DFT results

| compound | symmetry | system | method | remark | calculated band gap [eV] | lab value |
|---|---|---|---|---|---|---|
| InBr | No. 141 | - | r2SCAN+rVV10 | - | 1.11 | InBr (Cmcm): band gap = 2.13 eV (single crystal, 2 K, wavelength-modulated absorption) |
| NaTbSi$_2$O$_6$ | No. 2 | - | DFT-HSE06 | 4f levels left out | 6.02 | - |
| SrCoRhO$_6$ | No. 1 | - | DFT-HSE06 | - | 1.48 | - |
| Rb$_2$CuBr$_5$ | No. 123 | - | DFT-HSE06 | - | 0.17 | - |
| PbSe$_2$ | No. 12 | - | DFT-HSE06 | - | 1.04 | - |
| polar orthorhombic ZrO$_2$ | - | strained +2.4% in shear between [001] and [010] | ωB97X | - | 10.71 | ZrO2 (phase not stated): band gap = 5.8 eV (gate oxide) |
| SrLa$_2$Se$_2$F$_4$ | No. 139 | - | HSEsol | - | 2.09 | - |
| Cu$_3$VS$_3$Te | No. 160 | - | DD-RSH-CAM | - | 1.95 | - |
| NbNiSe3 | P21/m | - | r2SCAN+rVV10 | - | 0.00 | - |
| NiPdAg2O4 | P2/m | +2% biaxial strain in the (001) plane, other dimensions held | r2SCAN+rVV10 | doubtful: the gap is so narrow that the bands may be crossed or inverted | 0.12 | - |
| B-Ta$_2$O$_5$ | No. 15 | uniaxial strain ∥ [100]: +0.75% | evGW0@r2SCAN | - | 4.85 | unstrained Ta2O5 (phase not stated): band gap = 4.0 eV |
| tetragonal scheelite LuNbO$_4$ | - | (001) in-plane biaxial strain of +1% | DFT-r2SCAN | - | 4.18 | - |
| Li$_2$Ca$_4$Si$_4$O$_{13}$ | No. 2 | - | DFT-HSE06 | - | 6.28 | - |
| K$_2$CaCoF$_6$ | No. 10 | - | DFT-HSE06 | - | 5.16 | - |
| Fe$_6$GaGe | No. 187 | -3% (0001) biaxial strain, out-of-plane dimension fixed | PBEsol+DMFT | - | 0.00 | - |
| Tl2AsHS4 | P1 | - | DFT-HSE06 | - | 2.47 | - |
| TiPoO$_4$ | No. 7 | - | r2SCANh | - | 3.94 | - |
| In$_4$NP$_2$As | No. 156 | - | PBEsol+D3 | - | 0.00 | - |
| demicheleite-(Cl) (BiSCl) | - | - | rev-vdW-DF2 | - | 1.77 | band gap = 1.89 eV (SbSI type) |
| Tl2MnU2Se6 | C2/m | - | DFT-HSE06 | - | 1.79 | - |
| CeBS3 | Pna21 | - | DFT-HSE06 | - | 3.34 | - |
| La2PdAg2Bi4 | P4/nmm | - | r2SCAN+rVV10 | - | 0.00 | - |
| La$_3$ScTe$_6$ | No. 58 | - | DFT-HSE06 | - | 0.33 | - |
| CdHg$_4$Se$_2$Te$_3$ | No. 12 | - | TPSS | - | 0.00 | - |